First-principles data

Compound, Space group, System, Theory, Remark, Result, experimental value
Nb6InPt, P-4m2, 2 + 2 superlattice, rev-vdW-DF2, -, "near-Fermi-level density of states (DOS, window half-width ≈ 0.4 eV) 1.030 states/eV per atom", -
W3Ge2Si4, I4/mmm, -, r2SCAN, -, "near-Fermi-level density of states (DOS, window half-width ≈ 0.4 eV) 0.152 states/eV per atom", -
Bi15Sb, R3m, -, LDA, doubtful, "near-Fermi-level density of states (DOS, window half-width ≈ 0.4 eV) 0.193 states/eV per atom", -
Ti4GaAlC2, P-6m2, -, PBEsol, -, "near-Fermi-level density of states (DOS, window half-width ≈ 0.4 eV) 0.385 states/eV per atom", -
1T-titanium(IV) sulfide, P-3m1, "P-for-S substitution, +1.5% biaxial strain in the (0001) plane, 1/18 doping", vdW-DF2, -, "near-Fermi-level density of states (DOS, window half-width ≈ 0.4 eV) 0.219 states/eV per atom", -
beryllium, P63/mmc, -, r²SCAN+D4, doubtful, "near-Fermi-level density of states (DOS, window half-width ≈ 0.4 eV) 0.060 states/eV per atom", -
CoNiSi4, P4/mmm, "Mn-for-Ni substitution, 1 in every 4 substituted", WC, -, "near-Fermi-level density of states (DOS, window half-width ≈ 0.4 eV) 0.341 states/eV per atom; near-E_F spin polarization -5.42 %; net magnetic moment of the simulation cell (spin only) 0.437 μB; max. atomic spin moment m_s 0.347 μB", -
Si5C3, P1, "neutral C-on-Si antisite defect (next to 3 C), 32-atom supercell", LDA, -, "near-Fermi-level density of states (DOS, window half-width ≈ 0.4 eV) 0.114 states/eV per atom", -
SrCa2Hg3, P-3m1, -, PBEsol, -, "near-Fermi-level density of states (DOS, window half-width ≈ 0.4 eV) 0.616 states/eV per atom; free-carrier plasma energy averaged over all directions 5.167 eV; intraband plasma energy for polarisation parallel to the basal plane 5.128 eV; Drude plasma frequency for light polarized along c 5.245 eV; (ρλ)_avg over directions 13.72 10⁻¹⁶ Ω m²; (ρλ)_ab 13.90 10⁻¹⁶ Ω m²", -
TiNbO4, Cmmm, "neutral Nb monovacancy, 24-atom supercell", PBEsol, doubtful, "near-Fermi-level density of states (DOS, window half-width ≈ 0.4 eV) 0.217 states/eV per atom", -
Mo2CrN3, R32, -, PBEsol, -, "near-Fermi-level density of states (DOS, window half-width ≈ 0.4 eV) 0.627 states/eV per atom; energy relative to the ordered R-3 structure 6.791 meV per atom", -
B1 tantalum monocarbide, -, -, r2SCAN, -, "near-Fermi-level density of states (DOS, window half-width ≈ 0.4 eV) 0.297 states/eV per atom; free-carrier plasma energy averaged over all directions 8.438 eV; (ρλ)_avg over directions 6.994 10⁻¹⁶ Ω m²", plasma energy 7.9 eV (fit to optical phase data)
TiVCo4Sn2, P4/nmm, superlattice with 2/2 periodicity, LDA (VWN), doubtful, "near-Fermi-level density of states (DOS, window half-width ≈ 0.4 eV) 0.895 states/eV per atom; near-E_F spin polarization 11.64 %", -
PbCdTe2, R-3m, "neutral Te-on-Pb antisite defect, 28-atom supercell", PBE, -, "near-Fermi-level density of states (DOS, window half-width ≈ 0.4 eV) 0.283 states/eV per atom", -
Ba2Si3Ge, Imm2, -, PBEsol, -, "near-Fermi-level density of states (DOS, window half-width ≈ 0.4 eV) 0.331 states/eV per atom; mixing energy relative to BaGe2 and BaSi2 in the I41/amd structure 5.551 meV per atom", -
CsCl-type TaW, -, -, PBEsol, -, "near-Fermi-level density of states (DOS, window half-width ≈ 0.4 eV) 0.675 states/eV per atom; maximum zone-centre phonon frequency ω_max of the modelled cell 201.7 1/cm; ΔE_mix vs. Im-3m W and Im-3m Ta -107.9 meV per atom", -
A15 Nb3Ge, Pm-3n, "neutral Ge vacancy, 32-atom cell", vdW-DF-cx, -, "near-Fermi-level density of states (DOS, window half-width ≈ 0.4 eV) 1.123 states/eV per atom", -
CaNi4O8, R-3m, -, PBEsol, -, "near-Fermi-level density of states (DOS, window half-width ≈ 0.4 eV) 0.517 states/eV per atom; near-E_F spin polarization 43.66 %; max. atomic spin moment m_s 1.157 μB", -
δ-molybdenum mononitride, P63mc, -, PW91, -, "near-Fermi-level density of states (DOS, window half-width ≈ 0.4 eV) 0.399 states/eV per atom", -
AgPb, P4/mmm, -, PW91, -, "near-Fermi-level density of states (DOS, window half-width ≈ 0.4 eV) 0.366 states/eV per atom", -
Hf2CN, Pm, "vanadium-for-Hf substitution (site 1 of 6), 16.7% V substitution", PBE, -, "near-Fermi-level density of states (DOS, window half-width ≈ 0.4 eV) 0.324 states/eV per atom", -
Hf3ZrN4, Pm-3m, -, WC, -, "near-Fermi-level density of states (DOS, window half-width ≈ 0.4 eV) 0.310 states/eV per atom", -
Ti5CP4, C2/m, "neutral P monovacancy (site 1 of 2), 30-atom supercell", optB88-vdW, -, "near-Fermi-level density of states (DOS, window half-width ≈ 0.4 eV) 0.559 states/eV per atom", -
Ta2NbB6, R-3m, -, WC, doubtful, "near-Fermi-level density of states (DOS, window half-width ≈ 0.4 eV) 0.313 states/eV per atom", -